amorphous Si58Al32B10 oxide by r²SCAN+rVV10 (remark: a learned potential made the glass) → electronic dielectric constant εel 2.28, static dielectric constant ε0 4.73
InAu2Yb [Fm-3m] by r²SCAN → E_f -0.71 eV per atom
Y3SiN [Cmcm] by PET-OMat-S (machine-learned potential) → lowest zone-center optical phonon frequency (negative if imaginary) 78.86 cm^-1
V3Mg2NaO10 [P-1] by r²SCAN + SOC → spin splitting ΔEVB 0.00 meV, valence-band spin-splitting strength αv 0.00 eV Å, spin splitting of the conduction band 0.00 meV, conduction-band spin-splitting coefficient α 0.00 eV Å
SbSiTe3 [R-3] by PBEsol, on the structure from r²SCAN+rVV10 → PBEsol high-frequency dielectric constant 18.00
Zn2Pd2Hf [C2/c] by r²SCAN → worst-axis ρ0λ 26.1 ×10⁻¹⁶ Ω m²
SnMnAc2O6 [C2/m] by r²SCAN + SOC → magnetocrystalline anisotropy constant 0.024 MJ/m³, magnetocrystalline energy 0.021 meV per magnetic atom
cotunnite-type SnCl2 [Pnma] by r²SCAN → lattice parameter a 8.023 Å, length of lattice vector b 4.308 Å, c 9.612 Å [observed: a = 7.793, b = 4.43, c = 9.207 Å (diffraction, on the paper's own axes)]
ordered Cs1.5Rb0.5PdTe1.5Se0.5 [P1] by GGA-PBEsol → E_f -0.83 eV per atom
TlCrS2O8 [P-3] by r²SCAN + SOC → magnetocrystalline anisotropy constant -0.0075 MJ/m³, magnetocrystalline energy -0.0078 meV per magnetic atom, spin-only magnetisation 0.21 T
Sc2SiS [Cmcm], neutral Sc vacancy, site 4c at 0 0.32 0.25, Sc-rich by r²SCAN → unrelaxed formation energy E_f 2.17 eV, change in net magnetic moment 0.0 Bohr magnetons
ordered Mg0.5Zn0.5Se [Pmc2_1], interstitial H atom, in the growth that favours it most by r²SCAN+rVV10 with HSE06 band edges → defect formation energy at mid-gap 1.95 eV
β-Ga2O3 [C2/m], Al on Ga's site next to C on O's site by PBE0 (remark: Al_Ga–C_O(+2) has rearranged away from the named sites; the host may rearrange around Al_Ga–C_O(+2)) → metastable ε(2+/3+) − Ev 2.69 eV
anatase titania by an optimally tuned hybrid (PBE-based) → calculated direct–fundamental bandgap difference (optimally tuned hybrid functional) 0.34 eV, tuned short-range Hartree–Fock exchange fraction 20.6 %, mean-square spread of the Wannier orbital chosen for optimal tuning 1.12 Å²
RbMnP2O8 [P-1] by r²SCAN+U → electron effective mass at 23° from [1−11] 1.6 m0, electron effective mass at 16° from [11−1] 2.7 m0, me* at 29° from the (010) plane normal 31 m0
NbFr2Br5Cl [I4mm] by r²SCAN+rVV10 → cell volume per atom 34.7 Å3/atom
Fe3Al(110) (Fm-3m)/Si3Ge(112) (P-4m2) [diamond structure (110)] interface by r²SCAN+rVV10 → shortest nearest-neighbour distance across the interface 2.27 Å, interfacial dipole energy 0.17 eV
Sb2Se [P-3m1], neutral B interstitial, 36-atom cell, Sb-rich by LDA (remark: doubtful: it includes the strain energy of another functional's geometry) → E_form 2.35 eV
GaNiLi2O4 [P2/m] by r²SCAN+U → magnetic moment on the nickel atom 0.99 Bohr magnetons
In3YSr2Ge2O12 [I4_1/acd], no spin by r²SCAN → calculated bandgap energy 3.08 eV
Sc3AsO7 [C222_1] by r²SCAN (remark: signs depend on the cell's orientation) → electronic EO coefficient r63^el -0.01 pm/V, electronic EO coefficient r52^el -0.01 pm/V, electronic EO coefficient r41^el -0.01 pm/V
NpAc2N2Te2 [C2/m] by HSE06 → calculated minimum direct energy gap 0.97 eV
YCo2Ge2 [I4/mmm] by r²SCAN → density of states at the Fermi level 0.48 per eV per atom
GaCuPt [C2/m] by r²SCAN → second-order elastic constant C44 50.1 GPa, second-order elastic constant C55 47.2 GPa, second-order elastic constant C66 49.9 GPa, second-order elastic constant C15 8.0 GPa, second-order elastic constant C25 15.1 GPa, second-order elastic constant C35 -42.1 GPa
NbMg4PN6 [Cm] by HSE06 → calculated minimum vertical band gap 3.573 eV, directionally averaged hole effective mass (harmonic mean) 1.639 m0
BaHf(PO4)2 [C2/m], interstitial H by HSE06 (remark: further charges may be stable) → ε(−/+) − Ev 4.58 eV, Ec − ε(−/+) 2.25 eV
Ir2USi2 [I4/mmm] by r²SCAN → lightness in the CIE L*a*b* color space 77, CIELAB a* 0.00, b* (CIELAB color) 1, CIELAB chroma 1
Al3Y9O2 (0001) [P-3m1], Y3Al-terminated, with O beneath by r²SCAN → specific surface energy 1.07 J/m²
VTi10Sb5 [I422], antimony-121 Mössbauer spectra by r²SCAN → average Mössbauer isomer shift (IS) referenced to InSb 2.31 mm/s
NpCaF6 [Fm-3m] by r²SCAN+U → magnetisation μ0M 0.20 T
VAuTlCl6 [P1] by r²SCAN+U+rVV10 → 6s orbital population per Tl atom (occupied states) 1.9, VBM-referenced center of mass of the occupied Tl 6s partial DOS -3.45 eV, 6p orbital population per Tl atom (occupied states) 0.8, 5d orbital population per Au atom (occupied states) 9.6, VBM-referenced center of mass of the occupied Au 5d partial DOS -2.13 eV, 3d orbital population per V atom (occupied states) 3.4
GaAuNi2 [P4/mmm], -2.4% biaxial strain in the (001) plane by HSE12s → lowest zone-center optical phonon frequency (negative if imaginary) 85.63 cm^-1